Within LDA, a Mo dopant on a Te site (MoTe) in Cs$_2$TeCl$_6$ in No. 225 (on 1 of 4 sublattice sites) is found to have a net spin magnetic moment per cell of 1.998 μ_B and a maximum site-projected spin moment of 1.515 μ_B.

CsBi$_2$ClF$_6$ in No. 164 was studied in HSE06, where its computed E$_g$ (direct) equals 5.87 eV.

Within r2SCAN, Li3AuN6 in P3m1, no. 156 is found to have a crystallographic density D$_x$ of 4.13 g/cm3, a cohesive energy (E$_{coh}$) of 3.85 eV/atom and a DOS at E$_F$ of 0.365 per eV per atom.

Within PBE, Ru$_2$GeSi in No. 123 is found to have a bulk resistivity × MFP, basal plane of 14.06 10⁻¹⁶ Ω m² and a bulk resistivity × MFP, c direction of 18.11 10⁻¹⁶ Ω m².

Within PBEsol, CuAl2-type AgIn$_2$ (+0.5% (001) biaxial strain) is found to have a unit cell dimension a of 6.861 Å, a cell length c of 5.579 Å, a crystallographic density D$_x$ of 8.535 g/cm3, an average distance from each atom to its closest neighbor of 2.895 Å, a shortest Ag–neighbor distance in the first coordination shell of 2.790 Å and a longest Ag bond length in the first coordination shell of 2.947 Å. Measurements on unstrained AgIn2 (tetragonal, I4/mcm) find a = 6.869, c = 5.604 Å.

FeZrO$_3$ in No. 148 was studied in r2SCAN+rVV10, where its site magnetic moment (max.) equals 3.48 μ_B, its saturation magnetization equals 0.80 T and its FM stabilisation energy against the most favourable competing order equals 7 meV per magnetic atom.

Within r2SCAN, LiSnN in No. 186 is found to have an electron effective mass of 0.44 m₀.

KBOS in Ima2 was studied in r2SCAN+rVV10, harmonic, where its softest optical mode frequency at the Γ point (r2SCAN, negative for an unstable mode) equals 20 cm⁻¹, its frequency of the top phonon branch at Γ at the r2SCAN level, ignoring LO-TO splitting equals 1206 cm⁻¹, its lowest phonon frequency at cell-doubling wave vectors from r2SCAN (negative values denote imaginary modes) equals -52 cm⁻¹, its softest unstable phonon frequency calculated with the r2SCAN functional (negative, or 0 if there is none) equals -52 cm⁻¹ and its r²SCAN maximum phonon frequency ω$_{max}$ equals 1307 cm⁻¹.

Within PBEsol, C54 TiSi2 in Fddd is found to have a unit cell dimension a of 4.762 Å, a b of 8.182 Å, a cell length c of 8.496 Å, a crystallographic density D$_x$ of 4.175 g/cm3, an average distance from each atom to its closest neighbor of 2.523 Å and a shortest Si–neighbor distance in the first coordination shell of 2.516 Å. Experimentally, TiSi2 (Fddd) has a = 4.8, b = 8.27, c = 8.55 Å (quoted from Rosenkranz and Frommeyer, on the paper's own axes) and a density of 4 g/cm³ (orthorhombic).

BaPbTi$_2$O$_6$ in No. 38 was studied in DD-r2SCANH with spin-orbit coupling, where its computed VBM–CBM gap equals 4.05 eV.

Within r2SCAN, rock-salt PbTe (remark: doubtful: it includes the strain energy of another functional's geometry) is found to have a formation energy of -0.52 eV/atom. Experiment gives PbTe (Fm-3m) a formation enthalpy of -68.6 kJ/mol, or -0.355 eV/atom (cubic, 298 K).

Within LDA, WSiC$_2$ in No. 115 is found to have a density of states within about 0.2 eV of the Fermi energy of 0.679 states/eV per atom and a mean Fermi velocity ⟨v$_F$⟩ of 3.979 10⁵ m/s.

Within r2SCAN+rVV10, Nb3S4 in P63/m is found to have a crystallographic density D$_x$ of 5.01 g/cm3, a formation energy ΔE$_{cp}$ relative to the most competing phases of -52 meV atom⁻¹, a cohesive energy (E$_{coh}$) of 5.97 eV/atom and a DOS at E$_F$ of 0.46 per eV per atom.

Pb2(BO3)F in Cm was studied in HSE06 (remark: without LO-TO splitting), where its highest-frequency Γ mode without LO–TO splitting equals 1286 cm⁻¹.

NbSeCl in No. 160 was studied in r2SCAN, where its crystallographic density D$_x$ equals 5.22 g/cm3, its formation energy ΔE$_{cp}$ relative to the most competing phases equals 23 meV atom⁻¹ and its cohesive energy (E$_{coh}$) equals 4.70 eV/atom.

Ba4Pd3Si5 in R3 was studied in r2SCAN, where its rms Fermi velocity equals 2.92 10⁵ m/s.